Calculated properties

When AgAlSe2 (I-42d) is measured, the band gap is 2.55 eV. GW (G0W0 from r2SCAN) gives AgAlSe2 (P-4m2) (start: r²SCAN) a calculated electronic band gap of 2.18 eV.
r2SCAN+rVV10 gives Pb3Sb2 (#166) a calculated electronic band gap of 0.00 eV.
revPBE gives Ge3Sn3Si2 (#8) (P = 3 GPa) a calculated electronic band gap of 0.00 eV.
In experiments on CaO (NaCl type, Fm-3m) at ambient pressure, the band gap is 7.0 eV (approximate value). PBE0 predicts that rock-salt calcium oxide (#225) (P = 20 GPa) has a calculated electronic band gap of 6.36 eV.
HSEsol predicts that PbP2O6 (#162) has a calculated electronic band gap of 4.58 eV.
DFT (PBEsol) gives Mg2SrRaSe4 (#8) a calculated electronic band gap of 2.19 eV.
When Zn4CdS5 (alloy, F-43m) is measured, the band gap is 3.25 eV (film, 190 nm, optical absorption). DFT (PBEsol) gives Zn4CdS5 (#160) (+2.4% isotropic strain within the (0001) plane) a calculated electronic band gap of 1.55 eV.
DFT (PBEsol) predicts that PbCsPS4 (#62) has a calculated electronic band gap of 2.29 eV.
DFT (PBEsol) predicts that ZnBeSe2 (#115) has a calculated electronic band gap of 2.36 eV.
In the lab, unstrained SiC (2H, P63mc) shows a band gap of 3.3 eV (298 K, indirect, approximate). HSE06@PBE predicts that wurtzite silicon carbide (+1% isotropic strain within the (10-10) plane) has a calculated electronic band gap of 3.12 eV.
DFT (r2SCAN) gives MnHfGe (#189) a calculated electronic band gap of 0.00 eV.
r2SCAN+U gives Tl2MnF6 (P42/mmc) a calculated electronic band gap of 1.43 eV.
WC gives Al2NbTa (#225) (lattice fixed to that of TaNbMo2) a calculated electronic band gap of 0.00 eV.
hybrid DFT (HSE06) predicts that WNbLiO6 (#146) has a calculated electronic band gap of 4.43 eV.
DFT (r2SCAN) predicts that HgRa4 (#87) has a calculated electronic band gap of 0.00 eV.
Experiment gives unstrained BaSe (Fm-3m) a band gap of 3.58 eV. TASK gives rock-salt BaSe (Fm-3m) (-1.5% uniaxial strain along [110], other dimensions held) a calculated electronic band gap of 3.28 eV.